First-principles data

With hybrid DFT (HSE06), we obtain for Tl3BS3 in P21/m a theoretical largest Eg near the Fermi energy of 1.657 eV and a theoretical ε(lowest unoccupied) − ε(highest occupied) of 1.657 eV.

Calculations on the point defect Si_As in xenotime-type ScAsO4 (x_Si = 25%) with hybrid DFT (HSE06) yield a theoretical largest Eg near the Fermi energy of 4.716 eV, a theoretical ε(lowest unoccupied) − ε(highest occupied) of 0.827 eV, a M_tot per cell of 1 μ_B and a maximum local spin moment of 0.216 μ_B.

Calculations on the neutral point defect V_Cs in InNaCs2H6 in Fm-3m (calculated in a cell of 40 atoms) with hybrid DFT (HSE06) yield a theoretical largest Eg near the Fermi energy of 2.243 eV and a theoretical ε(lowest unoccupied) − ε(highest occupied) of 0.000 eV.

Calculations on a neutral Mn vacancy in Cs2MnSe2 in Ibam (30-atom cell) with DFT (r2SCAN) (remark: not the ground state) yield a theoretical largest Eg near the Fermi energy of 1.808 eV and a theoretical ε(lowest unoccupied) − ε(highest occupied) of 0.000 eV.

With hybrid DFT (HSE06), we obtain for the neutral point defect Sb_As (site 5 of 5) in Ga2In6As5Sb3 in Cm (calculated in a cell of 32 atoms) a theoretical largest Eg near the Fermi energy of 0.299 eV and a theoretical ε(lowest unoccupied) − ε(highest occupied) of 0.299 eV.

Calculations on 3R β-CuCNS in R3m with hybrid DFT (HSE06) yield a theoretical largest Eg near the Fermi energy of 3.571 eV and a theoretical ε(lowest unoccupied) − ε(highest occupied) of 3.571 eV. Experiment gives it a band gap of 3.6 eV (beta, hexagonal (rhombohedral), powder, UV-visible absorption).

Calculations on Bi substituting for W in WO3 in P-421m (12.5% Bi) with MGGAC yield a theoretical largest Eg near the Fermi energy of 2.103 eV and a theoretical ε(lowest unoccupied) − ε(highest occupied) of 0.000 eV. When undoped WO3 (P21/c) is measured, the band gap is 2.75 eV.

Calculations on a vanadium atom occupying a titanium lattice site in TiCr2O4 in C2/c (site fraction 1/4) with hybrid DFT (HSE06) yield a theoretical largest Eg near the Fermi energy of 2.668 eV, a theoretical ε(lowest unoccupied) − ε(highest occupied) of 2.668 eV, a M_tot per cell of 1 μ_B and a maximum local spin moment of 3.161 μ_B.

With AM05, we obtain for CaSrPI in R3m a theoretical largest Eg near the Fermi energy of 1.802 eV and a theoretical ε(lowest unoccupied) − ε(highest occupied) of 1.802 eV.

Calculations on Bi2SSe2 in C2/m with MGGAC yield a theoretical largest Eg near the Fermi energy of 1.092 eV and a theoretical ε(lowest unoccupied) − ε(highest occupied) of 1.092 eV.

Calculations on Ag substituting for Cd in NaCuCdS2 in P3m1 (1 in 9) with optPBE-vdW yield a theoretical largest Eg near the Fermi energy of 0.344 eV and a theoretical ε(lowest unoccupied) − ε(highest occupied) of 0.000 eV.

Calculations on FeAl2 in Fddd with hybrid DFT (HSE06) (remark: doubtful: the cells may be in different spin or electronic states, so their differences needn't come from the stated change) yield a theoretical largest Eg near the Fermi energy of 0.785 eV.

Calculations on TiZnSiO5 in Cc with DFT-PBEsol yield a theoretical largest Eg near the Fermi energy of 3.092 eV and a theoretical ε(lowest unoccupied) − ε(highest occupied) of 3.092 eV.

With DFT (r2SCAN), we obtain for V substituting for Mg in MgGeP2 in I-42d (1 in 8) a theoretical largest Eg near the Fermi energy of 0.623 eV and a theoretical ε(lowest unoccupied) − ε(highest occupied) of 0.000 eV. Experimentally, undoped MgGeP2 (sphalerite, F-43m) has a band gap of 2.0 eV.

Calculations on the point defect Si_Ge in Hf3GeO8 in I-42m (site fraction 1/4) with hybrid DFT (HSE06) yield a theoretical largest Eg near the Fermi energy of 6.336 eV and a theoretical ε(lowest unoccupied) − ε(highest occupied) of 6.336 eV.

Calculations on N substituting for O in hexagonal Gd2O2S in P-3m1 (8.33% N) with hybrid DFT (HSE06) (remark: doubtful) yield a theoretical largest Eg near the Fermi energy of 2.315 eV, a theoretical ε(lowest unoccupied) − ε(highest occupied) of 1.214 eV, a M_tot per cell of 83 μ_B and a maximum local spin moment of 6.849 μ_B. As measured, undoped Gd2O2S (P-3m1) has an optical gap of 4.6 eV (roughly, at an unstated temperature).

With hybrid DFT (HSE06), we obtain for the neutral point defect V_C (5-fold site) in NaCsC2 in Pbcm (calculated in a cell of 32 atoms) (remark: doubtful: a label or description may not fit the structure that was computed) a theoretical largest Eg near the Fermi energy of 1.682 eV, a theoretical ε(lowest unoccupied) − ε(highest occupied) of 1.682 eV and a M_tot per cell of 2 μ_B.

With r²SCAN+rVV10, we obtain for the neutral point defect V_Sb in Al4As3Sb in Amm2 (calculated in a cell of 48 atoms) a theoretical largest Eg near the Fermi energy of 0.842 eV and a theoretical ε(lowest unoccupied) − ε(highest occupied) of 0.000 eV.

Calculations on a neutral As interstitial in RbNaPtAs2 in C2/c (30-atom cell) with hybrid DFT (HSE06) yield a theoretical largest Eg near the Fermi energy of 0.372 eV and a theoretical ε(lowest unoccupied) − ε(highest occupied) of 0.000 eV.

Calculations on AlMnY3PS6 in P1 (two solute atoms near each other) with evGW0@r²SCAN (remark: not the ground state) yield a theoretical largest Eg near the Fermi energy of 0.891 eV and a theoretical ε(lowest unoccupied) − ε(highest occupied) of 0.891 eV.

Calculations on TiZn2O4 in Fd-3m with DFT (r2SCAN) yield a theoretical largest Eg near the Fermi energy of 3.815 eV and a theoretical ε(lowest unoccupied) − ε(highest occupied) of 3.815 eV. In experiments on it, the optical gap is 3.56 eV (cubic inverse spinel, direct Tauc plot, phase assigned within multiphase powder, diffuse reflectance Tauc plot).

With hybrid DFT (HSE06), we obtain for the neutral point defect V_Pb (site 6 of 7) in Pb7S4Se3 in Cm (calculated in a cell of 42 atoms) a theoretical largest Eg near the Fermi energy of 0.840 eV and a theoretical ε(lowest unoccupied) − ε(highest occupied) of 0.000 eV.

With PBE0, we obtain for the point defect Zn_Sn in 4H-SnS2 (site fraction 1/8) a theoretical largest Eg near the Fermi energy of 1.030 eV, a theoretical ε(lowest unoccupied) − ε(highest occupied) of 0.000 eV, a M_tot per cell of 2 μ_B and a maximum local spin moment of 0.213 μ_B. In the lab, undoped SnS2 (4-layer polytype, P63mc) shows a band gap of 2.22 eV (optical absorption).

Calculations on ThSe2Cl2 in C2/m with HSE06+D3(BJ) yield a theoretical largest Eg near the Fermi energy of 1.845 eV and a theoretical ε(lowest unoccupied) − ε(highest occupied) of 1.845 eV.

Calculations on the neutral point defect Cl_Ge in Y2GeCl2 in R-3m (calculated in a cell of 35 atoms) with rVV10 yield a theoretical largest Eg near the Fermi energy of 0.372 eV and a theoretical ε(lowest unoccupied) − ε(highest occupied) of 0.000 eV.

Calculations on a neutral S vacancy (next to 2 Cd and 2 Mg) in MgCd3S2Se2 in Amm2 (32-atom cell) with hybrid DFT (HSE06) yield a theoretical largest Eg near the Fermi energy of 2.137 eV and a theoretical ε(lowest unoccupied) − ε(highest occupied) of 2.137 eV.

With DFT (r2SCAN), we obtain for Rb2VMnF6 in Fm-3m a theoretical largest Eg near the Fermi energy of 2.180 eV and a theoretical ε(lowest unoccupied) − ε(highest occupied) of 2.180 eV.

With hybrid DFT (HSE06), we obtain for GaIn2Ag3Se6 in C2 a theoretical largest Eg near the Fermi energy of 1.109 eV and a theoretical ε(lowest unoccupied) − ε(highest occupied) of 1.109 eV.

Calculations on Cs substituting for Ba in BaCrO4 in I41/amd (1 in 6) with TPSSh (remark: doubtful) yield a theoretical largest Eg near the Fermi energy of 2.848 eV, a M_tot per cell of 1 μ_B and a maximum local spin moment of 0.137 μ_B. Experiment gives undoped BaCrO4 (Pnma) a band gap of 2.6 eV.

Calculations on the neutral point defect Nb_Ga in BiGaCo2Nb2 in I-42d (calculated in a cell of 24 atoms) with hybrid DFT (HSE06) yield a theoretical largest Eg near the Fermi energy of 0.536 eV, a theoretical ε(lowest unoccupied) − ε(highest occupied) of 0.536 eV, a M_tot per cell of 2 μ_B and a maximum local spin moment of 0.953 μ_B.

Calculations on the point defect Mn_V in V2CaO5 in Pmmn (site fraction 1/8) with hybrid DFT (HSE06) (remark: doubtful) yield a theoretical largest Eg near the Fermi energy of 2.244 eV.

Calculations on Zn5CdSeTe5 in P3m1 with DD-r²SCANH yield a theoretical largest Eg near the Fermi energy of 2.189 eV and a theoretical ε(lowest unoccupied) − ε(highest occupied) of 2.189 eV.